Computed values

r2SCAN meta-GGA run on Rh₆SrGeAs₃ (space group P6̄m2) finished: formation energy = -0.70 eV per atom
HSE06 hybrid DFT run on Ba₂Sn intermetallic (space group Pnma), substitutional antimony on the tin site (remark: further charges may be stable) finished: transition level above valence band (+1/0) = 0.36 eV, transition level below conduction band (+1/0) = 0.00 eV
r2SCAN+D3(BJ) run on 1T-hafnium ditelluride (space group P3̄m1), sheet, N = 3 layers finished: cleavage energy = 0.36 J/m²
r2SCAN meta-GGA run on AgIn(SeO4)2 (space group C2/m) finished: strongest Raman line = 268 cm-1, strongest Raman line percent of area = 29, strongest Raman line efficiency = 640 ×10⁻⁹ per cm per sr, total Raman efficiency = 2300 ×10⁻⁹ per cm per sr, mean electronic permittivity = 3.28
r2SCAN meta-GGA run on Cr4Zn (space group I4/m) finished: formation energy = 0.37 eV per atom
r2SCAN meta-GGA run on Hf₂NiAl₈ intermetallic (space group P4/mmm) finished: elastic constant (C11) = 223 GPa, elastic constant (C12) = 48.7 GPa, elastic constant (C13) = 76.7 GPa, elastic constant (C33) = 205 GPa, elastic constant (C44) = 68.4 GPa, elastic constant (C66) = 78.0 GPa
r2SCAN+rVV10 run on P213 RhSi(110) on F-43m GaAs(110) (remark: this method failed a lab check: work of separation) finished: work of separation = 1.26 J/m²
r2SCAN+U run on C₈H₈N₂Na₂O₁₄U (space group P1̄) finished: calculated least direct gap = 2.29 eV, calculated band gap with spin-orbit coupling = 2.19 eV, calculated least direct gap with spin-orbit coupling = 2.19 eV
r2SCAN+rVV10 run on HgZn₂Se₃ (mercury zinc selenide) (space group Cc) finished: hole mass (at 13° from the normal to the ab plane) = 0.51 m_e, hole mass (at 13° from a) = 0.73 m_e, hole mass (along b) = 0.97 m_e
r2SCAN+rVV10 run on selenium dioxide (space group P4₁2₁2) finished: volume = 13.9 Å³ per atom; vs experiment: SeO2 (P42/mbc): volume = 14.58 Å³/atom (139 K, diffraction)
r2SCAN meta-GGA run on CdNpF₆ (cadmium neptunium fluoride) (space group Fm3̄m), 237Np Mössbauer spectrum finished: isomer shift against NpAl2 (Np) = -5 mm/s, quadrupole coupling (Np) = 0.00 mm/s
r2SCAN meta-GGA run on Mn₂Rh₃Pt₄ intermetallic (space group C2/m) finished: sizes of spin moments (with spin-orbit coupling, Mn) = 3.91 μB